formula & space group & case & measured & method & remark & result \\
\hline
GaZn$_2$Te$_2$SeI & Cm & - & - & r2SCAN & - & net moment 0.00 μB per atom \\
Cu$_3$RbAs$_3$ & Pm-3n & - & - & r2SCAN+rVV10 & - & volume 21.1 Å³ per atom \\
Ba6Dy3GaO12 & P2/c & - & - & HSE06 & 4f moments left out & net moment 0.00 μB per atom \\
Sn$_2$P$_2$Se$_6$ & P2$_1$/c & - & band gap 1.73 eV (single crystal) & HSE06 & - & calculated least direct gap 1.88 eV \\
VO(OH) & Pnma & - & density 4 g/cm³ (montroseite) & r2SCAN & - & density 3.99 g/cm³; energy above competing phases -12 meV/atom; cohesive energy 5.24 eV/atom; states at Fermi level 0.07 per eV per atom \\
YCuOS & Cmme & - & - & HSE06 & - & calculated band gap 2.14 eV \\
cubic CsO$_4$Cl & F-43m & - & CsO4Cl (Pnma): formation enthalpy -443.1 kJ/mol (298 K) & MACE-MPA-0 (machine-learned potential) & - & energy of formation -0.84 eV per atom \\
ScBaKF$_6$ & P3 & - & - & r2SCAN & - & static permittivity 9.8 \\
WHfCN & P3m1 & lattice parameters set to NbWCN values & - & r2SCAN & - & density of states within about 0.2 eV of the Fermi level 0.344 states/eV per atom; mean Fermi velocity 3.789 10⁵ m/s; Drude plasma energy (mean over directions) 3.721 eV; Drude plasma energy (in the basal plane) 4.479 eV; resistivity times mean free path, ρλ (mean over directions) 15.47 10⁻¹⁶ Ω m²; resistivity times mean free path, ρλ (in the basal plane) 10.74 10⁻¹⁶ Ω m² \\
BaHg & Pm-3m & - & - & PBE & - & density of states within about 0.2 eV of the Fermi level 0.727 states/eV per atom; mean Fermi velocity 6.422 10⁵ m/s \\
AuOBr & C2/c & - & - & r2SCAN+D4 & - & volume 21.2 Å³ per atom \\
trigonal Rb$_2$GeF$_6$ & - & - & volume 15.61 Å³/atom (diffraction) & r2SCAN & - & volume 15.6 Å³ per atom \\
KNaGa2H8 & R-3m & - & - & r2SCAN+rVV10 & - & net moment 0.00 μB per atom \\
Li$_2$K$_2$TeS & Imma & - & - & PBEsol & - & mean electron mass 0.28 electron masses \\
Hf2Cl7 & C2 & - & - & r2SCAN, of the electrons alone, at long wavelengths & - & refractive index 1.939; birefringence 0.705 \\
IrSrSi$_3$ & I4mm & - & - & PET-OMat, Reuss's bound at 300 K (on a structure that the potential relaxed and DFT didn't) & - & Reuss bulk modulus at 300 K by a learned potential 97 GPa \\
ZnBeSe$_2$ & R3m & biaxially strained by +0.5% in the (0001) plane & - & PBEsol & - & lowest optical phonon at the zone centre (negative if imaginary) 72.57 cm⁻¹; mean lattice thermal conductivity at 300 K 22.10 W/(m K); lattice thermal conductivity across the c axis at 300 K 23.77 W/(m K); lattice thermal conductivity along the c axis at 300 K 18.77 W/(m K); mean lattice thermal conductivity at 300 K with a single isotope of each element 24.32 W/(m K) \\
ReMn & Pm-3m & - & - & r2SCAN & - & volume 13.6 Å³ per atom \\
Al$_2$Cu & P4/mmm & - & Al2Cu (I4/mcm): volume 14.96 Å³/atom (diffraction) & r2SCAN & - & volume 15.9 Å³ per atom \\
Ta$_3$B$_4$ & Immm & - & - & r2SCAN & - & root-mean-square Fermi velocity 7.71 10⁵ m/s \\
La3Pd3Bi4 & I-43d & - & - & r2SCAN & - & bulk modulus 71 GPa \\
BiGaRu$_2$ (001) & P2$_1$ & d$_{slab}$ = 5.1 Å & - & r2SCAN & - & surface ionization energy 4.13 eV \\
TiOF$_2$ & P4/mmm & - & - & optB86b-vdW & - & volume 14.1 Å³ per atom \\
PmSI & Pmmn & - & - & rev-vdW-DF2 & - & density 4.65 g/cm³; energy above competing phases 49 meV/atom \\